At the DFT (r2SCAN) level, monoclinic La2OSe2 (space group P21/c) shows a volume per atom of 25 Å3/atom. According to r2SCAN+U, monoclinic Bi2NiRuO6 (space group P21/c) has a volume per atom of 12 Å3/atom. At the DFT (r2SCAN) level, CdAl2S4 (space group P-42m) shows a volume per atom of 23 Å3/atom. Measurements on CdAl2S4 (I-4) find a volume of 22.82 Å³/atom (diffraction). At the r2SCAN+rVV10 level, rhombohedral K4La3PaS8 (space group R-3m) shows a volume per atom of 28 Å3/atom. At the DFT (r2SCAN) level, cubic NaInCr4S8 (space group F-43m) shows a volume per atom of 20 Å3/atom. According to DFT (r2SCAN), monoclinic TlAgHfSeS2 (space group P21/m) has a volume per atom of 24 Å3/atom. At the DFT (r2SCAN) level, tetragonal TaMoRh2 (space group P4/mmm) (4:4 superlattice) shows a volume per atom of 15 Å3/atom. At the PET-OMat-S (machine-learned potential) level, trigonal HgMg2S3 (space group P3m1) shows a volume per atom of 24 Å3/atom. At the AM05 level, orthorhombic RbCsO6 (space group Cmmm) shows a volume per atom of 20 Å3/atom. At the DFT (r2SCAN) level, MgReN3 (space group Cc) shows a volume per atom of 17 Å3/atom. At the optB88-vdW level, orthorhombic CN (space group Pnnm) (uniaxially strained by +0.5% along [010]) shows a volume per atom of 6 Å3/atom. At the r2SCAN+U+rVV10 level, Mn5O9F (space group P1) shows a volume per atom of 11 Å3/atom. At the DFT (PBEsol) level, tetragonal Pd5PbGe (space group P4/mmm) shows a volume per atom of 16 Å3/atom. According to DFT (PBEsol), tetragonal CrPdNi6 (space group P4/mmm) has a volume per atom of 11 Å3/atom. According to r2SCAN+rVV10, K5AgBr6 (space group C2/m) has a volume per atom of 33 Å3/atom. According to SCAN+rVV10, SnO (space group Pca21) (+1.5% uniaxial strain along [100]) has a volume per atom of 19 Å3/atom. In experiments on unstrained SnO (P4/nmm), the volume is 18.13 Å³/atom (296 K, diffraction). According to HSE12s+SOC, tetragonal YCuNiP2 (space group I-4m2) has a volume per atom of 14 Å3/atom. At the r2SCAN+rVV10 level, LaCo4Sn3Sb9 (space group R3) shows a volume per atom of 22 Å3/atom. At the GFN1-xTB (tight binding) level, orthorhombic GaAl5As6 (space group Pmm2) (ε_biax = +2.4% in the (001) plane) shows a volume per atom of 22 Å3/atom. At the DFT (r2SCAN) level, Ga2NP (space group P3m1) shows a volume per atom of 16 Å3/atom. At the DFT (r2SCAN) level, La2Nd2O5 (space group C2/m) shows a volume per atom of 18 Å3/atom. At the r2SCAN+U level, a randomly substituted solid solution of Fe0.75Ni0.25TiO3 (space group R-3) shows a volume per atom of 10 Å3/atom. At the SG4 level, tetragonal Fr2RbH3 (space group I4/mmm) (ε_biax = -2% in the (100) plane) shows a volume per atom of 30 Å3/atom. At the hybrid DFT (HSE06) level, orthorhombic Mn2GaSi (space group Cmmm) (remark: doubtful) shows a volume per atom of 15 Å3/atom.